{"compound": "bixbyite-type Ni2O3", "method": "r2SCAN+U", "volume [Å3/atom]": 9.4}
{"compound": "anatase TiO2", "space_group": "I41/amd, #141", "system": "+0.8% biaxial strain in the (001) plane", "method": "PBEsol", "volume [Å3/atom]": 11.4, "measured": "unstrained TiO2 (I41/amd): volume = 12.01 Å³/atom (diffraction)"}
{"compound": "rhombohedral ordered AlP0.5Sb0.5", "space_group": "R3m, #160", "system": "at 3 GPa", "method": "PET-MAD-S 1.6 (machine-learned potential)", "volume [Å3/atom]": 23.7}
{"compound": "C28H14O6", "space_group": "P21/c", "system": "at 2 GPa", "method": "PET-OMAD-S+D3(BJ) (machine-learned potential)", "volume [Å3/atom]": 8.6, "measured": "C28H14O6 (P21/c) at ambient pressure: volume = 10.24 Å³/atom (diffraction)"}
{"compound": "monoclinic Os2Y5O12", "space_group": "C2/m, #12", "method": "r2SCAN", "volume [Å3/atom]": 13.1}
{"compound": "MnP-type NiSi", "space_group": "Pnma", "system": "+1.5% uniaxial strain along [010]", "method": "r2SCAN", "volume [Å3/atom]": 11.9, "measured": "unstrained NiSi (Pnma): volume = 12.09 Å³/atom (diffraction)"}
{"compound": "trigonal Zn2RbCsSb2", "space_group": "P-3m1, #164", "method": "r2SCAN", "volume [Å3/atom]": 35.1}
{"compound": "monoclinic Ni2CoWMoSi4", "space_group": "C2, #5", "system": "at 12 GPa", "method": "HSE06", "volume [Å3/atom]": 13.0}
{"compound": "tetragonal Al2Au2Ba", "space_group": "I4/mmm, #139", "system": "at 0.5 GPa", "method": "r2SCAN", "volume [Å3/atom]": 23.2}
{"compound": "B2 GaCo", "space_group": "Pm-3m, #221", "system": "+3% biaxial strain in the (111) plane", "method": "LAK", "volume [Å3/atom]": 12.5, "measured": "unstrained GaCo (Pm-3m): volume = 11.92 Å³/atom (diffraction)"}
{"compound": "tetragonal NbHfSc", "space_group": "P4/nmm, #129", "method": "r2SCAN", "volume [Å3/atom]": 21.7}
{"compound": "Na7CN2", "space_group": "C2/m", "method": "r2SCAN", "volume [Å3/atom]": 24.5}